Calculated properties

Formula  Space group  Case  Theory  Remark  Result  experiment
defect chalcopyrite CdIn₂Te₄  -  -  r2SCAN shifted to the HSE06 gap with spin–orbit coupling  -  n_⊥c (λ = 589 nm) 3.41; n_c(589 nm) 3.42  -
Ag1 Cl6 Cu2  P1̄  -  r2SCAN+rVV10  -  effective density of states in the valence band at room temperature 1.4e+20 cm^-3; spacing between the uppermost valence band and the next one of like spin 0.11 eV; absolute VBM↑–VBM↓ separation 0.30 eV  -
Heusler Pd2MnGe  Fm-3m  -  r2SCAN  -  computed E_g 0.00 eV  -
Ge1 La1 Li1  P6̄2m  no spin  r2SCAN  -  shear modulus G 35 GPa; Young modulus 85.9 GPa  -
Ag1 Ba1 La1 S1 Se2  Cmcm  N substitutional on S, in the growth that favours it most  r2SCAN+rVV10 with HSE06 band edges  -  formation energy with the Fermi level at midgap 3.12 eV  -
H6 Hf2 Te3 Ti1  Cm  -  HISS+SOC  doubtful  computed E_g (direct) 1.046 eV  -
La8 N1 P3 Te4  R3̄m  -  r2SCAN+rVV10  -  bulk resistivity times mean free path along the axis where the product is largest 72.2 ×10⁻¹⁶ Ω m²  -
C3 La3 Ru1  Cmcm  -  r2SCAN  -  electric field gradient V_zz at Ru 8.93 ×10²¹ V/m²; Ru quadrupolar asymmetry parameter η_Q 0.78; magnitude of C_Q(Ru) 99.4 MHz; highest Ru NQR frequency 27.2 MHz  -
Ag1 Ba1 Ga3  I4mm  +2.4% biaxial strain in the (001) plane  PBEsol  -  average in-plane normal stress (+ tensile, − compressive) 1.620 GPa  -
B1 C4 N4 Tl1  I4₁/a  -  r2SCAN  -  conduction-band effective mass 2.90 mₑ  -
Zn  C2/m  -  r2SCAN  -  stiffness coefficient c46 0.5 GPa  -
Pt5 Sr1  P6/mmm  -1.2% biaxial strain in the (10-10) plane  r2SCAN  -  volume per atom 18.5 A^3/atom  unstrained Pt5 Sr1 (P6/mmm): volume = 18.35 Å³/atom (diffraction)
NbNi3Si2  C2/m  -  r2SCAN  -  bulk resistivity times mean free path along the axis where the product is largest 30.4 ×10⁻¹⁶ Ω m²  -
Sr3CoN3  P63/m  -  r2SCAN+U and HSE06  -  electronic dielectric constant 6.25; vibrational part of the static dielectric constant 7.56; refractive index 2.50; birefringence Δn 0.529; electronic zero-frequency reflectivity R(0) 0.184; optical polarizability 20.2 Å³ per formula unit  -
P1 Pd1 Pr1  P6₃/mmc  electrons  HSE06  -  peak thermoelectric power factor per relaxation time at room temperature 1.8 ×10¹⁰ W/(m K² s); peak thermoelectric power factor per relaxation time at 600 K 6.5 ×10¹⁰ W/(m K² s); peak thermoelectric power factor per relaxation time at 900 K 11 ×10¹⁰ W/(m K² s)  -
chalcopyrite CuTlTe₂  -  -0.5% biaxial strain in the (001) plane  r2SCAN  -  volume per atom 31.3 A^3/atom  -
Ca1 Mg1 Sn1  Pnma  holes  r2SCAN with spin–orbit coupling  The undoped crystal's own electrons and holes change the coefficient by 10 μV/K or more up to 10²⁰ per cm³ at 300 K, up to 10²⁰ at 600 K and up to 10²⁰ at 900 K, and the second set's often at heavier doping and lower temperature too. Those values, of which some even have their sign reversed, hang on the overlap, and on giving electrons and holes the same relaxation time. r2SCAN can close a real gap. HSE06 gives these bands no gap  peak thermoelectric power factor per relaxation time at room temperature 2.8 ×10¹⁰ W/(m K² s); peak thermoelectric power factor per relaxation time at 600 K 10 ×10¹⁰ W/(m K² s); peak thermoelectric power factor per relaxation time at 900 K 21 ×10¹⁰ W/(m K² s)  -
HgCd3Se4  Pmn21  Hg vacancy, in the growth that favours it most  r2SCAN+rVV10 with HSE06 band edges  further charges may be stable  formation energy with the Fermi level at midgap 1.73 eV  -
Se2 W1  P6₃mc  -  rVV10  -  min. optical phonon freq. at Γ (imag. as negative) 10.39 cm-1; lattice thermal conductivity at room temperature, averaged over x, y and z 27.27 W/mK; κ_lat ⊥ c at room temperature 40.29 W/mK; average κ_L at room temperature (isotopically pure) 29.10 W/mK  Se2 W1 (P63/mmc): thermal conductivity = 2.45 W/(m K) (along c, 295 K, time-domain thermoreflectance), thermal conductivity = 40 W/(m K) (in the basal plane, 295 K, time-domain thermoreflectance)
Ca1 Mg2 N4 W1  Pmn2₁  -  r2SCAN  -  calculated density 4.86 g/cc; energy relative to competing phases 1 meV atom⁻¹; cohesive energy per atom 5.22 eV per atom  -
YSi₂ (101̄0) [P6/mmm] on top of CoAl₂O₄ (100) [Fd3̄m]  -  -  r2SCAN+rVV10  -  minimum distance across the interface d_min 2.18 Å; interfacial dipole energy -1.10 eV  -
Cu1 Mg1 O4 V1  Cmcm  Pr substitutional on Cu  r2SCAN with HSE06 band edges  further charges may be stable  zero-phonon line energy E_ZPL for capture of an electron by the defect with charge +2 1.40 eV  -
Co2 Ir1 Zr3  Cmmm  -  r2SCAN  -  Fermi-level density of states 0.60 per eV per atom  -
Zr2FeGa3  P63/mmc  -  r2SCAN  -  maximum spin moment within an atomic sphere 2.71 μB; E(best non-AM order) − E(best AM order) -38 meV per magnetic atom  -